DFT results

Within r2SCAN meta-GGA, Sc2Zn3Ge3 in Pmmm is found to have an energy width ΔE of the hyperbolic window of 0.00 eV and a mean ε2 over 800–2500 nm (interband only, no Drude term) of 49.

LaMn2Au4 in I4/mmm was studied in r2SCAN meta-GGA, where its largest atom-resolved magnetic moment equals 4.20 Bohr magnetons, its volume magnetization μ0M equals 0.00 T, its magnitude of the spin polarization at the Fermi level equals 0.00 % and its energy gain of the FM state over the most stable alternative spin configuration equals -159 meV per magnetic atom.

Within r2SCAN+rVV10, C4H4N2 in Pna21 is found to have an electron effective mass along the c axis of 2.2 mₑ and an electron effective mass along b of 4.7 mₑ.

N on O's site next to P on Si's site in ZrSiO4 in I41/amd was studied in PBE0 (remark: the host may rearrange around N_O–P_Si(+3)), where its association energy (N_O^2+ + P_Si^+ ⇌ (N_O–P_Si)^3+, energy cost of separating the pair) equals -0.78 eV.

Ga7P2As3Sb2 in R3m was studied in PET-MAD-S 1.6+D3(BJ) (machine-learned potential), where its volume equals 23.3 Å^3/atom.

Within r2SCAN+rVV10, the (10-1) face of CNS2F5 in P-1 is found to have an E_surf of 0.10 J/m².

Within r2SCAN meta-GGA, Ca10VO4(PO4)5F2 in Pm is found to have an average partial charge on calcium by Bader partitioning of 1.66 e, an average partial charge on vanadium by Bader partitioning of 2.22 e, an average partial charge on phosphorus by Bader partitioning of 3.87 e, an average partial charge on oxygen by Bader partitioning of -1.52 e and an average partial charge on fluorine by Bader partitioning of -0.85 e.

Within HSE06 + SOC, conduction electrons in Hg2SO4 in P2/c is found to have a thermoelectric power at 300 K and a carrier density of 1e+18 cm⁻³ of -391 μV K⁻¹, a thermoelectric power at 300 K and a carrier density of 1e+19 cm⁻³ of -200 μV K⁻¹ and a thermoelectric power at 300 K and a carrier density of 1e+20 cm⁻³ of -62 μV K⁻¹.

Within r2SCAN+rVV10, FrAuS in Cmcm is found to have a formation energy relative to the convex hull of 0.0 meV atom⁻¹, a calculated density of 7.36 g cm⁻³ and a SOC-corrected formation energy of -0.834 eV/atom.

ordered Cd0.875Zn0.125Te in F-43m was studied in r2SCAN+rVV10, where its average linear coefficient of thermal expansion (CTE) at 100 K equals 2.9 10⁻⁶/K, its average linear coefficient of thermal expansion (CTE) at 200 K equals 4.9 10⁻⁶/K, its average linear coefficient of thermal expansion (CTE) at 300 K equals 5.3 10⁻⁶/K, its average linear coefficient of thermal expansion (CTE) at 400 K equals 5.5 10⁻⁶/K, its average linear coefficient of thermal expansion (CTE) at 500 K equals 5.6 10⁻⁶/K and its average linear coefficient of thermal expansion (CTE) at 700 K equals 5.6 10⁻⁶/K.

Ge3S5Se in R3 was studied in r2SCAN+rVV10, where its volume equals 20.3 Å^3/atom.

S in P3121 was studied in PET-MAD-S 1.6 (machine-learned potential), where its volume equals 27.6 Å^3/atom. In experiments on S (Fddd), the volume is 25.78 Å³/atom (diffraction).

Gd-211 (BaGd2CuO5) was studied in RPBE, where its calculated bandgap energy equals 0.80 eV.

Within r2SCAN with HSE06 band edges, As on P's site in Li3P7 in P212121 (site 4a at 0.03 0.93 0.23) (remark: further charges may be stable) is found to have a 0–0 transition energy for hole capture starting from charge state -2 of 2.16 eV, an E_rel (h⁺ capture at q = -2) of 0.48 eV, a mean phonon energy Eph for capture of a hole by the -2 charge state of 30 meV, a lower bound on the Huang–Rhys factor S for hole capture in charge state -2 of 16.1, a classical barrier for nonradiative hole capture in charge state -2 of 1.47 eV and an emission maximum assuming radiative hole capture by a center of charge -2 of 1.68 eV.

chalcopyrite MnGeP2 was studied in HSEsol, where its volume equals 20.6 Å^3/atom.

La3Rh2PdIn3 in P-62m was studied in r2SCAN meta-GGA, where its L* (CIELAB colour) equals 77, its CIE a* equals 1, its CIELAB b* equals 1 and its colour coordinate C* (CIELAB) equals 2.